1. BaBiBS<sub>4</sub> (space group C2/m, monoclinic): PET-OMAD-S (machine-learned potential) volume 23.7 Å³ per atom [lab value: volume = 24.76 Å³/atom (293 K, diffraction)]
2. lanthanum chromium carbide La<sub>2</sub>Cr<sub>2</sub>C<sub>3</sub> (space group C2/m, monoclinic): r2SCAN volume 14.9 Å³ per atom
3. sodium holmium bromide Na<sub>3</sub>HoBr<sub>6</sub> (space group R3, rhombohedral): r²SCAN+rVV10 volume 29.8 Å³ per atom
4. infinite-layer CaCuO<sub>2</sub>, (100) biaxial strain, ε = +3%: LDA volume 11.5 Å³ per atom